According to HSE12, GaAl3N4 (C2/m) has a theoretical minimum direct band gap of 5.356 eV. In experiments on Al0.75Ga0.25N (alloy, wurtzite, P63mc), the band gap is 5.25 eV (film, 300 K, deep-UV photoluminescence).

According to DFT (r2SCAN), ε-FeSi (biaxial ε_∥ = +3%, (001) plane) has a wavenumber of the lowest-lying optical phonon at the Brillouin zone centre (negative if imaginary) of 211.7 cm^-1.

At the r²SCAN+rVV10 level, melt-quenched amorphous SiO2-P2O5-MgO (molar ratio 82:9.3:8.7) (remark: a learned potential made the glass) shows a density (d) of 2.257 g/cm^3, a Young's modulus of 59.055 GPa, a ⟨CN_cation⟩ of 4.025, an average bond length d_avg of 1.637 angstrom and a formation energy per atom of -2.833 eV atom⁻¹.

At the r²SCAN+rVV10 level, Sr2CaUAs4 (P2/m) shows a maximum ρλ over the transport axes of 257 ×10⁻¹⁶ Ω m².

At the r²SCAN+U level, Mg2CoV2O8 (Cmce) shows an rms vibrational amplitude of magnesium along a single axis at T = 0 K of 0.051 angstrom, an rms vibrational amplitude of cobalt along a single axis at T = 0 K of 0.041 angstrom, an rms vibrational amplitude of vanadium along a single axis at T = 0 K of 0.036 angstrom and an rms vibrational amplitude of oxygen along a single axis at T = 0 K of 0.056 angstrom.

According to DFT (r2SCAN), TaGeSi (P3212) has a free-carrier plasma energy without interband screening of 3.65 eV, a lowest bare plasma energy over all polarisations of 3.45 eV, a lowest-energy plasmon of 20.30 eV, a percentage of solar radiation absorbed by an opaque slab of 48 %, a luminous transmittance of a 10 nm thick film of 14 % and a spectral width of the indefinite-permittivity range of 0.00 eV.

At the DFT (r2SCAN) level, TiRu2Ge (Fm-3m) (+1.8% shear deformation between [110] and [001]) shows a wavenumber of the lowest-lying optical phonon at the Brillouin zone centre (negative if imaginary) of 197.9 cm^-1.

According to DFT (r2SCAN), Sc2Pd3Zn2 (C2/m) has an electronic DOS at the Fermi energy of 0.48 per eV per atom.

According to DFT (r2SCAN), GaAl2BP4 (R3m) (biaxial ε_∥ = +1.2%, (0001) plane) (remark: doubtful) has a mean high-frequency relative permittivity of 8.710 and an orientationally averaged refractive index in the long-wavelength limit of 2.951.

According to DFT (r2SCAN), La2Pd5Sb3 (Cmc21) has a NN Pd–Sb separation of 2.62 angstrom, a NN La–Pd separation of 3.06 angstrom and a NN La–Sb separation of 3.22 angstrom.

According to DFT (r2SCAN), spinel Y2MgS4 (600 K) has a median mean free path of heat carriers of 43 nm, a median v_g of heat-carrying phonons of 2.7 km s⁻¹ and a median τ_ph (heat carriers) of 16 ps.

According to DFT (PBEsol), Y3InN2 (P63/mmc) (at 12 GPa) has a theoretical electronic band gap of 0.0 eV.